Computed values

## hexagonal diiron phosphide
optB88-vdW results
spin moment at the Fe site: 2.17 μ_B
expt.: ordered moment 2.2 μB (for Fe, the largest, at the site with five P neighbours, by neutron diffraction)

## iron disilicide (space group Cmce, #64)
optB88-vdW results
spin moment at the Fe site: 0.00 μ_B